Computed values

With r²SCAN+rVV10, we obtain for RbAuS [Cmcm] a S_vib at 50 K of 32.4 J/(mol K), a S_vib at 100 K of 65.7 J/(mol K), a S_vib at 200 K of 108.3 J/(mol K), a S_vib at 298 K of 135.9 J/(mol K), a S_vib at 600 K of 186.9 J/(mol K) and a S_vib at 1000 K of 224.7 J/(mol K).
Calculations on Nb6PdAu [Pm-3] with r2SCAN yield a mean coefficient of linear thermal expansion at T = 300 K of 7.152 ×10⁻⁶ K⁻¹, a Grüneisen parameter at 300 K of 1.793, an isobaric heat capacity at 300 K of 199.92 J/(mol K) and a third-law entropy at 298.15 K of 296.40 J/(mol K).
With r2SCAN, we obtain for LiH2C5O4 [P-1] a S_vib at 50 K of 13 J/(mol K), a S_vib at 100 K of 40 J/(mol K), a S_vib at 200 K of 91 J/(mol K), a S_vib at 298 K of 138 J/(mol K), a S_vib at 600 K of 259 J/(mol K) and a S_vib at 1000 K of 379 J/(mol K).
Calculations on CrB-type HfNi with PBEsol yield a lowest q = 0 optical phonon frequency ν_opt (minus sign if imaginary) of 94.18 1/cm, a mean coefficient of linear thermal expansion at T = 300 K of 8.228 ×10⁻⁶ K⁻¹, a Grüneisen parameter at 300 K of 1.571, an isobaric heat capacity at 300 K of 49.22 J/(mol K) and a third-law entropy at 298.15 K of 74.16 J/(mol K).
With r²SCAN+rVV10, we obtain for Rb2LiVS4 [Fddd] a S_vib at 50 K of 48.0 J/(mol K), a S_vib at 100 K of 112.0 J/(mol K), a S_vib at 200 K of 207.2 J/(mol K), a S_vib at 298 K of 274.4 J/(mol K), a S_vib at 600 K of 404.8 J/(mol K) and a S_vib at 1000 K of 504.0 J/(mol K).
With r2SCAN, we obtain for Ni3Ir2Pt2 [C2/m] a ΔE_hull of 83 meV/atom, an atomization energy per atom of 5.65 eV atom⁻¹, a density of states at the Fermi level of 1.13 per eV per atom, a γ_band of 18.62 mJ/(mol K²), a ρ_calc of 17.09 g/cm3 and an energy of formation including the spin-orbit interaction of -0.001 eV atom⁻¹.
With r2SCAN, we obtain for Li4(O2)9 [P21/c] a molar heat capacity at constant volume at 50 K of 183 J/(mol K), a molar heat capacity at constant volume at 100 K of 301 J/(mol K), a molar heat capacity at constant volume at 200 K of 400 J/(mol K), a molar heat capacity at constant volume at 298 K of 440 J/(mol K), a molar heat capacity at constant volume at 600 K of 497 J/(mol K) and a molar heat capacity at constant volume at 1000 K of 526 J/(mol K).
With r2SCAN, we obtain for Cu2NiSi [I-4m2] a ΔE_hull of 70 meV/atom, an atomization energy per atom of 4.46 eV atom⁻¹, a density of states at the Fermi level of 0.39 per eV per atom, a γ_band of 3.72 mJ/(mol K²) and a ρ_calc of 7.98 g/cm3.
With r2SCAN, we obtain for BaRhGe3 [I4mm] a molar heat capacity at constant volume at 50 K of 46.5 J/(mol K), a molar heat capacity at constant volume at 100 K of 91.5 J/(mol K), a molar heat capacity at constant volume at 200 K of 114.5 J/(mol K), a molar heat capacity at constant volume at 298 K of 120.0 J/(mol K), a molar heat capacity at constant volume at 600 K of 123.5 J/(mol K) and a molar heat capacity at constant volume at 1000 K of 124.5 J/(mol K).
With r2SCAN, we obtain for La3CoGa3Sn2 [P-62m] a ΔE_hull of 136 meV/atom, an atomization energy per atom of 4.12 eV atom⁻¹, a density of states at the Fermi level of 0.40 per eV per atom, a γ_band of 8.46 mJ/(mol K²), a ρ_calc of 6.94 g/cm3 and an energy of formation including the spin-orbit interaction of -0.615 eV atom⁻¹.
Calculations on HfNb2VN4 [P3m1] with PBEsol+DMFT yield a coefficient of the T-linear term in the electronic heat capacity of 4.536 mJ/(mol K²).
Calculations on Rh2PtSb [P4/mmm] with r2SCAN yield a ΔE_hull of 14 meV/atom, an atomization energy per atom of 5.05 eV atom⁻¹, a density of states at the Fermi level of 0.66 per eV per atom, a γ_band of 6.24 mJ/(mol K²), a ρ_calc of 13.98 g/cm3 and an energy of formation including the spin-orbit interaction of -0.263 eV atom⁻¹.
Calculations on Y2Pd4Ga3Ge [P-4m2] with r2SCAN yield a ΔE_hull of 56 meV/atom, an atomization energy per atom of 4.52 eV atom⁻¹, a density of states at the Fermi level of 0.47 per eV per atom, a γ_band of 11.1 mJ/(mol K²) and a ρ_calc of 8.05 g/cm3.
Calculations on ScPd6Tl [P4/mmm] with r2SCAN yield a ΔE_hull of 5 meV/atom, an atomization energy per atom of 4.39 eV atom⁻¹, a density of states at the Fermi level of 0.55 per eV per atom, a γ_band of 10.32 mJ/(mol K²), a ρ_calc of 11.41 g/cm3 and an energy of formation including the spin-orbit interaction of -0.553 eV atom⁻¹.
Calculations on BaMn2P2 [I4/mmm] with r2SCAN yield a S_vib at 50 K of 18.0 J/(mol K), a S_vib at 100 K of 54.0 J/(mol K), a S_vib at 200 K of 116.5 J/(mol K), a S_vib at 298 K of 160.5 J/(mol K), a S_vib at 600 K of 244.0 J/(mol K) and a S_vib at 1000 K of 307.0 J/(mol K).
With r²SCAN+rVV10, we obtain for Zn2GeTe4 [I-42m] a molar heat capacity at constant volume at 50 K of 77.0 J/(mol K), a molar heat capacity at constant volume at 100 K of 130.2 J/(mol K), a molar heat capacity at constant volume at 200 K of 160.3 J/(mol K), a molar heat capacity at constant volume at 298 K of 168.0 J/(mol K), a molar heat capacity at constant volume at 600 K of 172.9 J/(mol K) and a molar heat capacity at constant volume at 1000 K of 174.3 J/(mol K).
With r2SCAN, we obtain for Ti4CN3 [Cmmm] a lowest q = 0 optical phonon frequency ν_opt (minus sign if imaginary) of 182.7 1/cm, a mean coefficient of linear thermal expansion at T = 300 K of 6.443 ×10⁻⁶ K⁻¹, a Grüneisen parameter at 300 K of 1.785, an isobaric heat capacity at 300 K of 146.32 J/(mol K) and a third-law entropy at 298.15 K of 111.60 J/(mol K).
With r2SCAN, we obtain for Y2PtGa2 [C2/m] a ΔE_hull of 16 meV/atom, an atomization energy per atom of 4.93 eV atom⁻¹, a density of states at the Fermi level of 0.43 per eV per atom, a γ_band of 5.10 mJ/(mol K²), a ρ_calc of 7.97 g/cm3 and an energy of formation including the spin-orbit interaction of -1.007 eV atom⁻¹.
Calculations on KAuO [I4/mmm] with r²SCAN, harmonic, at constant volume yield a harmonic vibrational heat capacity at 298 K calculated with r2SCAN of 66.0 J/(mol K).
With PBEsol+DMFT, we obtain for the (100) surface of ScNiAlN [P4/nmm] (6.6 Å film) a coefficient of the T-linear term in the electronic heat capacity of 6.736 mJ/(mol K²).
With r2SCAN, we obtain for LaPdZn3 [P63/mmc] a ΔE_hull of 89 meV/atom, an atomization energy per atom of 2.95 eV atom⁻¹, a density of states at the Fermi level of 0.50 per eV per atom, a γ_band of 5.90 mJ/(mol K²) and a ρ_calc of 7.54 g/cm3.
Measurements on HfO2 (P21/c) at ambient pressure find a linear thermal expansion coefficient of 5.27 10⁻⁶/K (295 K, compiled room-temperature measurements). Measurements on HfO2 (monoclinic, P21/c) at ambient pressure find a linear thermal expansion coefficient of 5.85 10⁻⁶/K (298 to 1273 K). Measurements on HfO2 (phase not stated) at ambient pressure find a heat capacity of 60.25 J/(mol K) (298.15 K). Calculations on t-hafnium(IV) oxide (HfO2) (at 2.5 GPa) with r2SCAN yield a lowest q = 0 optical phonon frequency ν_opt (minus sign if imaginary) of 85.71 1/cm, a mean coefficient of linear thermal expansion at T = 300 K of 9.133 ×10⁻⁶ K⁻¹, a linear thermal expansion coefficient perpendicular to the c axis at 300 K of 7.781 ×10⁻⁶ K⁻¹, a CTE ∥ c at 300 K of 11.84 ×10⁻⁶ K⁻¹, a Grüneisen parameter at 300 K of 2.032 and an isobaric heat capacity at 300 K of 56.94 J/(mol K).
With a learned potential, harmonic, on a structure that the potential relaxed and DFT didn't, we obtain for Mg2GaSbN4 [Pc] an edge ratio ν_high/ν_low of the lowest-lying vibrational band gap predicted by an ML potential (1 for a gapless spectrum) of 1.16, a zero-point energy from a machine-learned potential of 78.0 meV/atom and a MLIP vibrational entropy S_vib at 298 K of 124.8 J/(mol K).
With r2SCAN, we obtain for SrRh3 [R-3m] a ΔE_hull of 31 meV/atom, an atomization energy per atom of 4.71 eV atom⁻¹, a density of states at the Fermi level of 1.01 per eV per atom, a γ_band of 9.52 mJ/(mol K²) and a ρ_calc of 9.01 g/cm3.
Calculations on MoCu3S4 [P-43m] with PBEsol+DMFT yield a coefficient of the T-linear term in the electronic heat capacity of 33.688 mJ/(mol K²).
Calculations on YSc3Mg12 [P4/mmm] with r2SCAN yield a ΔE_hull of 10 meV/atom, an atomization energy per atom of 2.34 eV atom⁻¹, a density of states at the Fermi level of 0.88 per eV per atom, a γ_band of 33.1 mJ/(mol K²) and a ρ_calc of 2.27 g/cm3.
Calculations on Pd3O8 [R-3] (on the lattice of Ni3O8) with PBEsol+DMFT yield a coefficient of the T-linear term in the electronic heat capacity of 22.56 mJ/(mol K²).
With PBEsol+DMFT, we obtain for Zr2VB4 [Immm] a coefficient of the T-linear term in the electronic heat capacity of 6.664 mJ/(mol K²).
Calculations on TiNb14Ir [Cmmm] with r2SCAN yield a ΔE_hull of 30 meV/atom, an atomization energy per atom of 6.48 eV atom⁻¹, a density of states at the Fermi level of 1.16 per eV per atom, a γ_band of 43.8 mJ/(mol K²), a ρ_calc of 9.07 g/cm3 and an energy of formation including the spin-orbit interaction of -0.111 eV atom⁻¹.
Calculations on La5SbTe5 [C2/m] with r²SCAN+rVV10 yield a ΔE_hull of 29 meV/atom, an atomization energy per atom of 5.11 eV atom⁻¹, a density of states at the Fermi level of 0.37 per eV per atom, a γ_band of 9.7 mJ/(mol K²), a ρ_calc of 5.98 g/cm3 and an energy of formation including the spin-orbit interaction of -1.788 eV atom⁻¹.
Calculations on TaCoNi(100) surface [I4mm] (4.7 Å film) with PBEsol+DMFT yield a coefficient of the T-linear term in the electronic heat capacity of 21.645 mJ/(mol K²).
With r2SCAN, we obtain for YCuIn5 [P4/mmm] a ΔE_hull of 35 meV/atom, an atomization energy per atom of 3.16 eV atom⁻¹, a density of states at the Fermi level of 0.35 per eV per atom, a γ_band of 5.81 mJ/(mol K²) and a ρ_calc of 7.45 g/cm3.